Calculations on Sc3B3N [P-3m1] with DFT (PBEsol) yield a bulk modulus K of 161 GPa.

Calculations on TiN on top of AlP(001) with DFT (r2SCAN) yield an energy per unit interface area of 1.96 J m⁻².

Calculations on Hf₂CoIn [No. 12] with DFT (r2SCAN) yield a 11 component of the elastic stiffness tensor in Voigt notation of 167 GPa, a 12 component of the elastic stiffness tensor in Voigt notation of 97.5 GPa, a 13 component of the elastic stiffness tensor in Voigt notation of 70.9 GPa, a 22 component of the elastic stiffness tensor in Voigt notation of 173 GPa, a 23 component of the elastic stiffness tensor in Voigt notation of 73.1 GPa and a 33 component of the elastic stiffness tensor in Voigt notation of 197 GPa.

With DFT (r2SCAN), we obtain for BaRu2P2 [I4/mmm] a ħω_p of 3.3 eV, a root-mean-square Fermi velocity of 0.51 ×10⁶ m/s, an electron–phonon coupling-weighted log-average phonon energy ħω_log of 18 meV, a coupling-weighted RMS phonon energy of 26 meV, a product λ⟨ω²⟩ of electron-phonon coupling strength and mean-square phonon energy of 160 meV² and a phonon energy at 50% of the integrated e-ph coupling strength λ of 16 meV.

With DFT (r2SCAN), we obtain for the (010) surface of Sr3ONF [Imm2] an E_vac − E_CBM (semilocal DFT) of 0.42 eV and a surface ionisation energy I at the semilocal level of 2.27 eV.

With r2SCAN+U+rVV10, we obtain for Na₆Mn₃Br₁₄ [No. 143] an avg. Bader charge (Na) of 0.88 e, an avg. Bader charge (Mn) of 1.36 e and an avg. Bader charge (Br) of -0.67 e.

Calculations on SnOF2 [C2/c] with r2SCAN+rVV10 yield a ρ_calc of 5.46 g/cc, a decomposition energy (negative if stable) of 52 meV per atom and an E_coh of 4.37 eV atom⁻¹. Measurements on SnOF2 (cubic) find a density of 4.77 g/cm³.

With r2SCAN + spin-orbit coupling, we obtain for BaCu₂Se₂ [No. 139] (remark: The undoped crystal's own electrons and holes change the coefficient by 10 μV/K or more up to 10¹⁸ per cm³ at 600 K and up to 10¹⁹ at 900 K, and the second set's often at heavier doping and lower temperature too. Those values, of which some even have their sign reversed, hang on the gap, and on giving electrons and holes the same relaxation time. r2SCAN usually makes a gap too narrow. HSE06 gives these bands a gap of 1.16 eV) a Seebeck coefficient at zero doping and 300 K with 1/τ(E) ∝ DOS(E) of -967 μV K⁻¹, a Seebeck coefficient at zero doping and 600 K with 1/τ(E) ∝ DOS(E) of -542 μV K⁻¹ and a Seebeck coefficient at zero doping and 900 K with 1/τ(E) ∝ DOS(E) of -383 μV K⁻¹.

Calculations on Ag₈ZnAl₂ [No. 12] with DFT (r2SCAN) yield a 450 nm reflectance of 63 %, a 550 nm reflectance of 68 %, a 633 nm reflectance of 78 % and a 650 nm reflectance of 80 %.

With DFT (r2SCAN), we obtain for Hf3PdN [Cmcm] a 5d orbital population per Hf atom (occupied states) of 2.8, a normalized first moment of the occupied Hf 5d projected density of states about EF of -2.48 eV, a 4d orbital population per Pd atom (occupied states) of 9.1, a normalized first moment of the occupied Pd 4d projected density of states about EF of -4.09 eV, a 2p orbital population per N atom (occupied states) of 4.1 and a normalized first moment of the occupied N 2p projected density of states about EF of -5.29 eV.

With r2SCAN+rVV10, we obtain for K₄Mg₃H₁₀ [No. 139] a magnetic moment per atom of 0.0 Bohr magnetons per atom.

With DFT (r2SCAN), we obtain for Yb2SnGe2 [P4/mbm] a ΔEf of -0.7 eV atom⁻¹.

Calculations on Cd₂MgWO₆ [No. 14] (on the lattice of Ca2MgWO6) with DFT (r2SCAN) yield a median optical excitation energy of 5.935 eV.

Calculations on YFeInGaN₄ [No. 4] with DFT (r2SCAN) yield a site magnetic moment (max.) of 3.37 μ_B, a μ_0M_s of 0.00 T and an energy by which FM order is favored over the best competing order of -307 meV per magnetic atom.

Calculations on valence-band holes in ScAl₃C₃ [No. 194] with r2SCAN + spin-orbit coupling (remark: The undoped crystal's own electrons and holes change the coefficient by 10 μV/K or more up to 10¹⁹ per cm³ at 600 K and up to 10²⁰ at 900 K, and the second set's often at heavier doping and lower temperature too. Those values, of which some even have their sign reversed, hang on the gap, and on giving electrons and holes the same relaxation time. r2SCAN usually makes a gap too narrow. HSE06 gives these bands a gap of 0.74 eV) yield a S at carrier concentration 1e+18 cm⁻³ and T = 300 K of 409 μV K⁻¹, a S at carrier concentration 1e+19 cm⁻³ and T = 300 K of 223 μV K⁻¹ and a S at carrier concentration 1e+20 cm⁻³ and T = 300 K of 75 μV K⁻¹.

Calculations on Ba2HOI [P3m1] with r2SCAN+rVV10 yield a ρ_calc of 4.95 g/cc, a decomposition energy (negative if stable) of 68 meV per atom and an E_coh of 4.21 eV atom⁻¹.

Calculations on C₁₀H₁₀Cl₆N₂O₂U [No. 2] with hybrid DFT (HSE06) yield a calculated Eg^dir of 4.37 eV, a calculated electronic band gap Eg with SOC included of 4.02 eV and a calculated minimum direct band gap with spin-orbit coupling of 4.02 eV.

With r2SCAN+U, we obtain for Mn5O8 [C2/m] a 44 component of the elastic stiffness tensor in Voigt notation of 93.0 GPa, a 55 component of the elastic stiffness tensor in Voigt notation of 54.7 GPa, a 66 component of the elastic stiffness tensor in Voigt notation of 31.0 GPa, a 15 component of the elastic stiffness tensor in Voigt notation of 8.6 GPa, a 25 component of the elastic stiffness tensor in Voigt notation of -6.0 GPa and a 35 component of the elastic stiffness tensor in Voigt notation of -49.5 GPa.

With DFT (PBEsol), we obtain for Al₅NAs₂Sb₂ [No. 160] an atomic volume of 23 Å3/atom.

Calculations on CoP on top of AlGaN₂(101̄0) with DFT (r2SCAN) yield an energy per unit interface area of 1.47 J m⁻².

Calculations on a neutral Se interstitial in Pb4SSe3 [Pmm2] (32-atom cell, from the pure elements) with r2SCAN+rVV10+SOC (remark: doubtful: it includes the strain energy of another functional's geometry) yield a formation energy of 1.7 eV.

Calculations on F substituting for O in MoOBr4 [I4] (1 in 5) with DFT-LDA (remark: doubtful) yield a net magnetic moment of the simulation cell (spin only) of 0.000 μ_B and a highest spin magnetic moment among all atomic sites of 0.000 μ_B.

Calculations on VPt3Zn2 [P4/mmm] with hybrid DFT (HSE06) yield a lowest optical phonon frequency at Γ (imaginary shown as negative) of 57.10 cm⁻¹.

With optPBE-vdW, we obtain for S-site N (site 2 of 3) in Pt₄S₃Se₄Te [No. 1] (1 in 6) a calculated occupied-unoccupied gap of 0.000 eV.

With PBEsol+DMFT at 600 K with a fixed double counting, we obtain for Sc₃VCr₂CH [No. 227] (double counting: fixed, bands: pbesol, kelvin: 600) a DMFT magnetic-ion character of the band-edge states (lesser of the two edge values, 0 if there is no gap or a broad band defines it) of 0.00 %.

With DFT (PBEsol), we obtain for Ca₂Ni₇P₄ [No. 31] a ħω_p of 1.9 eV, a root-mean-square Fermi velocity of 0.18 ×10⁶ m/s, an electronic density of states N(EF) for both spin directions of 0.57 per eV per atom, a total e–ph coupling constant of 0.31, a transport electron-phonon coupling constant of 0.31 and a phonon energy at which the cumulative transport electron-phonon coupling reaches half its total of 21 meV.

With DFT (r2SCAN), we obtain for ZrCu₂Zn [No. 225] an atomic volume of 15 Å3/atom. In the lab, it shows a volume of 14.75 Å³/atom (diffraction).

With DFT (r2SCAN), we obtain for ScZn on AlN(000-1) an energy per unit interface area of 1.30 J m⁻².

Calculations on Ba2ZnAsN [P21/m] (at 300 K) with r2SCAN+rVV10 yield a lattice thermal conductivity along the a axis of 2.1 W/m·K, a lattice thermal conductivity κl in the b direction of 3.5 W/m·K and a lattice thermal conductivity along the c axis of 1.9 W/m·K.

Calculations on RbScCr₂O₈ [No. 164] with DFT (r2SCAN) yield a frequency ω of the strongest infrared-active mode of 866 cm⁻¹, a highest infrared intensity among the vibrational modes of 6905 km/mol, a sum of infrared (IR) band intensities of 12126 km/mol and a max. polar LO freq. of 1045 cm⁻¹.

Calculations on RbGeIO₆ [No. 149] with GW (G₀W₀@r2SCAN) yield a calculated band gap of 5.7 eV.

Calculations on IrPd₃Al₄ [No. 123] with DFT (r2SCAN) yield a real part of the dielectric function at 633 nm of -5.7 and an imaginary part of the dielectric function at 633 nm of 6.5.